Crystal  Symmetry  System  lab value  Theory  Remark  top zone-centre optical mode [cm⁻¹]
TaBO4  I41/amd  -  -  r²SCAN  without LO-TO splitting  1004
primitive tetragonal YRh4B4  -  -  -  r²SCAN  without LO-TO splitting  752
Li2PtSn  F-43m  -  -  PET-MAD-S 1.6 (machine-learned potential)  without LO-TO splitting  390
Mg2Hg2SSeTe2  No. 35  -  -  PET-OMAD-S (machine-learned potential)  without LO-TO splitting  322
Pb3Ge5  No. 25  -  -  r²SCAN  without LO-TO splitting  244
ordered Si0.5Ge0.5  No. 156  under an applied pressure of 6 GPa  Si0.5Ge0.5 (diamond-type random alloy, Fd-3m): highest zone-centre phonon = 490 cm⁻¹ (film, 300 K, Raman scattering)  r²SCAN  without LO-TO splitting  441
clinopyroxene ZnSiO3  -  -  -  r²SCAN  without LO-TO splitting  1066
In6ReO12  No. 148  -  -  r²SCAN  without LO-TO splitting  782
Ba2Ga2O5  No. 74  -  -  MACE-MPA-0 (machine-learned potential)  without LO-TO splitting  816
Y3RuNi2  No. 123  -  -  MACE-MPA-0 (machine-learned potential)  without LO-TO splitting  179
ScInAl2N4  P-4m2  -  -  PBEsol  without LO-TO splitting  737
LaCuSnS3  No. 40  -  -  PET-OMat-S (machine-learned potential)  without LO-TO splitting  275
InAu2Bi  No. 6  under an applied pressure of 8 GPa  -  PBEsol  without LO-TO splitting  148
CdSnZn2Te4  No. 12  biaxial ε_∥ = +2%, (010) plane  -  PBEsol  without LO-TO splitting  141
In2B2As3Sb  No. 8  -  -  PBEsol  without LO-TO splitting  591
PbSi4C5  No. 44  -  -  PBEsol  without LO-TO splitting  867